DFT results

- rhombohedral MoNiO3 (R-3), ε_biax = -1% in the (0001) plane: PBEsol mean density of states in a window of roughly ±0.2 eV centred on EF 0.348 states/eV per atom, spin polarization ratio near the Fermi energy 35.39 %, largest atomic spin magnetic moment 1.084 μB, strain energy per atom 1.908 meV/atom, ⟨σ∥⟩ (tension positive) -3.178 GPa
- tetragonal Al3V5 (100) (I-4m2), 5.5 Å thick film: HSEsol mean density of states in a window of roughly ±0.2 eV centred on EF 0.688 states/eV per atom
- tetragonal PdPtFe2 (P4/mmm): vdW-DF mean density of states in a window of roughly ±0.2 eV centred on EF 0.688 states/eV per atom, average electron speed at the Fermi level 4.305 10⁵ m/s, spin polarization ratio near the Fermi energy -54.40 %, largest atomic spin magnetic moment 2.932 μB
- trigonal CuAgZn (P3m1): r2SCAN mean density of states in a window of roughly ±0.2 eV centred on EF 0.255 states/eV per atom, average electron speed at the Fermi level 11.64 10⁵ m/s, Drude ħω_p (rms average over x, y and z) 8.864 eV, Drude ħω_p (ab-plane component) 8.630 eV, free-carrier plasma energy in the c direction 9.316 eV, bulk resistivity × MFP, directional mean 8.218 10⁻¹⁶ Ω m²
- gamma′-tetracobalt nitride, ε_biax = +3% in the (111) plane: r2SCAN+rVV10 mean density of states in a window of roughly ±0.2 eV centred on EF 0.872 states/eV per atom, spin polarization ratio near the Fermi energy -77.66 %, largest atomic spin magnetic moment 2.113 μB, strain energy per atom 17.20 meV/atom, ⟨σ∥⟩ (tension positive) 9.393 GPa [measured: Co4N (Pm-3m): ordered moment = 1.75 μB (film, for Co, 17 K, polarised neutron reflectivity at 0.5 T)]
- MgLaNi2Ga2 (P-3m1), (11-20) surface, 8.4 Å film: PBEsol mean density of states in a window of roughly ±0.2 eV centred on EF 0.723 states/eV per atom
- orthorhombic Al3PtRhRu (Amm2), ε_biax = +1.5% in the (001) plane: AM05 mean density of states in a window of roughly ±0.2 eV centred on EF 0.234 states/eV per atom
- tetragonal Ga2Cu2La (P4/nmm): r2SCAN mean density of states in a window of roughly ±0.2 eV centred on EF 0.576 states/eV per atom